DFT results

compound; space group; case; theory; result; experiment
Cs2LiScI6; Fm-3m; -; r2SCAN+rVV10; calculated E_g (direct) 2.43 eV; -
monoclinic dysprosium oxide; -; -; DFT-PBEsol; D_calc 9.20 g cm⁻³; Dy2O3 (hexagonal): density 8.012 g/cm³
In3P2As; I-4m2; neutral P interstitial, 30-atom cell; DFT-PBE; calculated energy of the lowest unoccupied state relative to the highest occupied state 0.000 eV; -
Lu2Ta15Rh3; P4/mmm; (0 0 1) surface plane; DFT-r2SCAN; surface formation energy 1.85 J m⁻²; -
sodium nickel oxide; P21/c; double counting: following, kelvin: 600; PBEsol+DMFT at 600 K, paramagnetic; "calculated energy gap of the paramagnetic state from dynamical mean-field theory 0.0 eV; largest screened local moment along one axis from paramagnetic DMFT 1.0 μ_B; largest equal-time local moment ⟨m_z²⟩^(1/2) from dynamical mean-field theory (DMFT) 1.38 μ_B"; -
CsPbCl3; P4/mbm; -; r2SCAN+rVV10; average volume per atom 34.7 Å^3/atom; CsPbCl3 (Pm-3m): volume 35.22 Å³/atom (diffraction)
CuInSi4As4; P2/c; -; DFT-HSE06; average volume per atom 22.0 Å^3/atom; -
Li2VO(P2O7); P21/c; -; r2SCAN+U; "D_calc 2.97 g cm⁻³; energy relative to the most stable decomposition products 33 meV atom⁻¹"; -